Calculated properties

According to DFT (r2SCAN), FePt12Al3 (P4/mmm) has a hull distance of 12 meV atom⁻¹, a cohesive energy (E_coh) of 5.84 eV atom⁻¹, a DOS at the Fermi level of 0.69 per eV per atom, an unenhanced Sommerfeld coefficient γ of 26.1 mJ/(mol K²), a ρ_calc of 17.5 g/cm³ and a formation energy E_f calculated with spin–orbit coupling (SOC) of -0.590 eV atom⁻¹.

At the PBEsol+DMFT level, HfTi₃Cr₂Ir₂ (I4mm) shows a Sommerfeld coefficient of 15.640 mJ/(mol K²).

According to DFT (r2SCAN), CaSc₂AlO (P4/mmm) has a hull distance of 79 meV atom⁻¹, a cohesive energy (E_coh) of 4.76 eV atom⁻¹, a DOS at the Fermi level of 0.49 per eV per atom, an unenhanced Sommerfeld coefficient γ of 5.80 mJ/(mol K²) and a ρ_calc of 3.14 g/cm³.

At the r2SCAN+rVV10 level, RbK₂Te₃ (Cmcm) shows a hull distance of 77 meV atom⁻¹, a cohesive energy (E_coh) of 2.64 eV atom⁻¹, a DOS at the Fermi level of 0.28 per eV per atom, an unenhanced Sommerfeld coefficient γ of 3.90 mJ/(mol K²), a ρ_calc of 3.50 g/cm³ and a formation energy E_f calculated with spin–orbit coupling (SOC) of -0.939 eV atom⁻¹.

At the PBEsol+DMFT level, the (110) surface of MgCo5Ga4 (P4/mmm) (4.1 Å film) shows a Sommerfeld coefficient of 136.3 mJ/(mol K²).

According to PBEsol+DMFT, Co₂Ag₃Cu₃ (Amm2) (+1.5% shear deformation between [010] and [001]) has a Sommerfeld coefficient of 112.88 mJ/(mol K²).

According to PBEsol+DMFT, Ti2Te (P63/mmc) (on the lattice of Pt2Te) has a Sommerfeld coefficient of 18.540 mJ/(mol K²).

At the r2SCAN+rVV10 level, In₃Bi (I4/mmm) shows a hull distance of 56 meV atom⁻¹, a cohesive energy (E_coh) of 2.59 eV atom⁻¹, a DOS at the Fermi level of 0.43 per eV per atom, an unenhanced Sommerfeld coefficient γ of 4.04 mJ/(mol K²), a ρ_calc of 8.31 g/cm³ and a formation energy E_f calculated with spin–orbit coupling (SOC) of 0.035 eV atom⁻¹.

At the PBEsol+DMFT level, TiPtGeSi (Pmn2₁) shows a Sommerfeld coefficient of 4.800 mJ/(mol K²).

At the r2SCAN with the coupling to phonons level, fluorite-type CoSi2 (Fm-3m) (spin-orbit: if heavy) shows a Sommerfeld coefficient γ (r2SCAN, SOC-corrected where applicable) of 3.15 mJ/(mol K²). Experiment gives CoSi2 (Fm-3m) a Sommerfeld coefficient of 3.69 mJ/(mol K²) (low-temperature specific heat).

According to DFT (r2SCAN), Cd2Si2P3As (C2) has a lowest Γ-point phonon frequency excluding acoustic modes (imaginary reported as negative) of 63.78 1/cm, a directionally averaged linear coefficient of thermal expansion (CTE) at 300 K of 5.116 ppm/°C, an average Grüneisen parameter at 300 K of 0.746, a Cp at 300 K of 173.60 J/(mol K) and a S at 298.15 K of 223.12 J/(mol K).

At the DFT (r2SCAN) level, CeRh (Cmcm) shows a cohesive energy (E_coh) of 5.50 eV atom⁻¹, a DOS at the Fermi level of 1.53 per eV per atom, an unenhanced Sommerfeld coefficient γ of 7.22 mJ/(mol K²) and a ρ_calc of 9.32 g/cm³. Experiment gives it a Sommerfeld coefficient of 17 mJ/(mol K²) (CrB type, low-temperature linear term).

According to r2SCAN+U, Mn₂TaO₅ (Cmcm) has a hull distance of 88 meV atom⁻¹, a DOS at the Fermi level of 0.31 per eV per atom, an unenhanced Sommerfeld coefficient γ of 5.84 mJ/(mol K²), a ρ_calc of 6.04 g/cm³ and a formation energy E_f calculated with spin–orbit coupling (SOC) of -2.500 eV atom⁻¹.

According to DFT (r2SCAN), La2CuRhO6 (P21/m) has a hull distance of 0.0 meV atom⁻¹, a cohesive energy (E_coh) of 5.75 eV atom⁻¹, a DOS at the Fermi level of 0.38 per eV per atom, an unenhanced Sommerfeld coefficient γ of 8.9 mJ/(mol K²) and a ρ_calc of 7.37 g/cm³.

At the DFT (r2SCAN) level, CrAlSi (Fdd2) shows a hull distance of 63 meV atom⁻¹, a cohesive energy (E_coh) of 4.09 eV atom⁻¹, a DOS at the Fermi level of 0.21 per eV per atom, an unenhanced Sommerfeld coefficient γ of 1.47 mJ/(mol K²) and a ρ_calc of 4.66 g/cm³.

According to r2SCAN+rVV10, Ag₂BeSnSe₄ (I4̄) has a Cv(50 K) of 80.0 J/(mol K), a Cv(100 K) of 132.0 J/(mol K), a Cv(200 K) of 171.2 J/(mol K), a Cv(298 K) of 184.8 J/(mol K), a Cv(600 K) of 195.2 J/(mol K) and a Cv(1000 K) of 198.4 J/(mol K).

At the r2SCAN+rVV10 level, ZrSb (P6₃/mmc) shows a hull distance of 33 meV atom⁻¹, a cohesive energy (E_coh) of 5.19 eV atom⁻¹, a DOS at the Fermi level of 0.65 per eV per atom, an unenhanced Sommerfeld coefficient γ of 3.08 mJ/(mol K²), a ρ_calc of 7.00 g/cm³ and a formation energy E_f calculated with spin–orbit coupling (SOC) of -0.806 eV atom⁻¹.

According to harmonic phonons in HSE06 (as a correction to r2SCAN's), α-Al₂O₃ (R3̄c) has a HSE06 vibrational entropy S_vib at 298 K of 51.0 J/(mol K), a lattice heat capacity at 298 K from HSE06 harmonic phonons of 78.5 J/(mol K), an upper edge divided by lower edge of the lowest-frequency gap in the HSE06 phonon spectrum (set to 1 without a gap) of 1, a HSE06 hybrid-functional frequency of the top Gamma-point mode excluding the LO shift of 761 1/cm, a largest imaginary phonon frequency (HSE06, given as negative, 0 if none) of 0 1/cm and a HSE06 frequency of the softest zone-centre optic mode (negative when imaginary) of 306 1/cm. As measured, it has a standard entropy of 12.17 cal/(mol K) (corundum, 298 K), a heat capacity of 79.04 J/(mol K) (alpha, 298.15 K) and a highest zone-centre phonon of 751 cm⁻¹ (corundum, ceramic, Raman backscattering).

According to DFT (r2SCAN), Co2Al9 with Fe on 1 of 4 Co sites and Pb on 1 of 18 Al sites (remark: it fails the test of stability) has a relative volume change upon formation from the pure elements of -3.08 %, a formation enthalpy of -0.190 eV/atom and an energy with respect to the most stable combination of other phases of 0.064 eV/atom.

At the DFT (r2SCAN) level, Zn(N3)2 (C2) shows a Cv(50 K) of 33.6 J/(mol K), a Cv(100 K) of 64.4 J/(mol K), a Cv(200 K) of 97.3 J/(mol K), a Cv(298 K) of 115.5 J/(mol K), a Cv(600 K) of 142.8 J/(mol K) and a Cv(1000 K) of 158.2 J/(mol K).

At the DFT (r2SCAN) level, SrRuTeO₆ (P312) shows a Cv(50 K) of 30.6 J/(mol K), a Cv(100 K) of 72.0 J/(mol K), a Cv(200 K) of 134.1 J/(mol K), a Cv(298 K) of 170.1 J/(mol K), a Cv(600 K) of 207.9 J/(mol K) and a Cv(1000 K) of 217.8 J/(mol K).

According to DFT (r2SCAN), TiCo₄Al (F4̄3m) has a hull distance of 161 meV atom⁻¹, a cohesive energy (E_coh) of 4.77 eV atom⁻¹, a DOS at the Fermi level of 1.04 per eV per atom, an unenhanced Sommerfeld coefficient γ of 14.70 mJ/(mol K²) and a ρ_calc of 7.03 g/cm³.

According to DFT (r2SCAN), LiLa₂PdO₆ (P2₁/c) has a hull distance of 22 meV atom⁻¹, a cohesive energy (E_coh) of 5.44 eV atom⁻¹, a DOS at the Fermi level of 0.42 per eV per atom, an unenhanced Sommerfeld coefficient γ of 9.8 mJ/(mol K²) and a ρ_calc of 6.63 g/cm³.

According to DFT (r2SCAN), CaMg5Se6 (C2/m) has a Cv(50 K) of 84 J/(mol K), a Cv(100 K) of 194 J/(mol K), a Cv(200 K) of 265 J/(mol K), a Cv(298 K) of 283 J/(mol K), a Cv(600 K) of 295 J/(mol K) and a Cv(1000 K) of 298 J/(mol K).